r2SCAN+D3 run on B1 ytterbium monotelluride (remark: the same as without the splitting, since it is a metal in r²SCAN+D3) finished: highest phonon at Γ with LO-TO splitting = 123 cm⁻¹ [observed: zone-centre LO phonon 145 cm⁻¹ (IR)]
r2SCAN+rVV10 with HSE06 band edges run on AcCl3 (space group P63/m), Hf on Ac's site (remark: further charges may be stable) finished: zero phonon line (hole capture at charge 0) = 3.98 eV, relaxation energy (hole capture at charge 0) = 0.73 eV, mean phonon energy (hole capture at charge 0) = 28 meV, lower bound on the Huang Rhys factor (hole capture at charge 0) = 26.4, classical barrier to nonradiative capture (hole capture at charge 0) = 3.63 eV, emission peak if radiative (hole capture at charge 0) = 3.25 eV
r2SCAN+rVV10 run on La4InTe2Se (space group #10) finished: mean Bader charge (La) = 1.50 e, mean Bader charge (In) = -1.72 e, mean Bader charge (Te) = -1.39 e, mean Bader charge (Se) = -1.48 e
r2SCAN meta-GGA run on ScPd4Au (space group #65) finished: unscreened plasma energy of free electrons = 4.30 eV, least unscreened plasma energy over polarisations = 4.05 eV, sunlight absorbed by an opaque piece = 41 %, daylight through a 10 nm film = 16 %, width of hyperbolic range = 0.00 eV, mean interband ε2 from 800 to 2500 nm = 32
HSE06 hybrid DFT run on Hf2Zr7C6 (space group P1) (remark: doubtful: it includes the strain energy of another functional's geometry) finished: formation energy = -0.9 eV/atom
PBEsol+D3(BJ) run on RbBrF2 (space group #166) finished: lowest optical phonon at the zone centre (negative if imaginary) = 71.71 cm⁻¹, mean electronic relative permittivity = 2.229, long-wavelength refractive index (mean over directions) = 1.493, birefringence (extraordinary less ordinary index) = 0.204
r2SCAN meta-GGA run on YCu2O4 (space group #15), (11-1) slab, top layer O, then YO, from the bulk band edges finished: surface ionization energy = 4.9 eV
r2SCAN meta-GGA run on Li4VTe3O12 (space group #3) finished: field gradient Vzz (V) = 9.61 ×10²¹ V/m², field gradient's asymmetry (V) = 0.30, quadrupole coupling size (V) = 12.1 MHz, highest NQR line (V) = 2.57 MHz
r2SCAN + spin-orbit coupling run on Cu2HgSnS4 (space group #31) (remark: The undoped crystal's own electrons and holes change the coefficient by 10 μV/K or more up to 10¹⁹ per cm³ at 300 K, up to 10²⁰ at 600 K and up to 10²⁰ at 900 K, and the second set's often at heavier doping and lower temperature too. Those values, of which some even have their sign reversed, hang on the gap, and on giving electrons and holes the same relaxation time. r2SCAN usually makes a gap too narrow. HSE06 gives these bands a gap of 0.74 eV) finished: undoped Seebeck coefficient with scattering by density of states (300 K) = -32 μV/K, undoped Seebeck coefficient with scattering by density of states (600 K) = -29 μV/K, undoped Seebeck coefficient with scattering by density of states (900 K) = -28 μV/K
r2SCAN+rVV10 run on Ta2NiTe5 (space group Cmcm) finished: field gradient Vzz (Ni) = -3.04 ×10²¹ V/m², field gradient's asymmetry (Ni) = 0.41, quadrupole coupling size (Ni) = 11.9 MHz, highest NQR line (Ni) = 6.12 MHz, field gradient Vzz (Ta) = -10.2 ×10²¹ V/m², field gradient's asymmetry (Ta) = 0.12
SevenNet-l3i5 (machine-learned potential) run on Zn2GeTe4 (space group #82) finished: volume = 31 Å³/atom
r2SCAN meta-GGA run on erbium orthotantalate (space group #13), 600 K finished: median free path (heat carriers) = 9.7 nm, median speed (heat carriers) = 2.7 km/s, median lifetime (heat carriers) = 3.6 ps
r2SCAN meta-GGA run on terbium oxide chloride (space group #129) finished: mean phonon frequency (Tb) = 134 cm-1, mean phonon frequency (O) = 449 cm-1, mean phonon frequency (Cl) = 168 cm-1
r2SCAN meta-GGA run on Ca2PtAu3Sn4 (space group #115) finished: states at Fermi level with spin-orbit coupling = 0.42 per eV per atom
r2SCAN+rVV10 with HSE06 band edges run on 1T-titanium(IV) sulfide, Li interstitial, in the growth regime where the defect forms most readily finished: formation energy with Fermi level in mid gap = -0.20 eV
HSE06 hybrid DFT run on C19H15BrN2O (space group #2) finished: computed least direct gap = 2.57 eV, computed band gap with spin-orbit coupling = 2.49 eV
r2SCAN meta-GGA run on YHfNi (space group P4/nmm) finished: field gradient Vzz (Ni) = -2.29 ×10²¹ V/m², field gradient's asymmetry (Ni) = 0.00, quadrupole coupling size (Ni) = 8.96 MHz, highest NQR line (Ni) = 4.48 MHz
r2SCAN+rVV10 run on Ag2InSbO6 (space group Pn-3) (remark: the magnetic order is undecided) finished: largest atomic moment = 0.31 μB, magnetisation = 0.10 T, size of the spin polarisation at Fermi level = 100 %, lead of parallel spins over the best other order = 3 meV per magnetic atom
r2SCAN+D3(BJ)-ATM run on BeCd3Se2Te2 (space group #42) finished: static dielectric constant = 10
r2SCAN+U run on rhombohedral ferric sulphate finished: field gradient Vzz (S) = 0.97 ×10²¹ V/m², field gradient's asymmetry (S) = 0.73, quadrupole coupling size (S) = 1.63 MHz, highest NQR line (S) = 0.886 MHz
r2SCAN meta-GGA run on D03 trimanganese silicide finished: volume = 11 Å³/atom [observed: volume 11.71 Å³/atom (diffraction)]
r2SCAN meta-GGA run on crystalline Ni3Ag in contact with Al2O3 (remark: a learned potential made the glass) finished: work function of the parted electrode = 4.599 eV, unrelaxed work of separation = 0.945 J/m²
r2SCAN meta-GGA run on MAX-phase Zr2GaC finished: elastic constant (C11) = 282 GPa, elastic constant (C12) = 73.1 GPa, elastic constant (C13) = 71.8 GPa, elastic constant (C33) = 236 GPa, elastic constant (C44) = 88.1 GPa
r2SCAN+rVV10 run on Cu2HgSnTe1.5S2.5 (space group I-42m), random alloy finished: mixing energy = 31.2 meV/atom, interaction parameter = 0.267 eV per shared site, density = 6.20 g/cm³, volume above Vegard's law = -0.1 %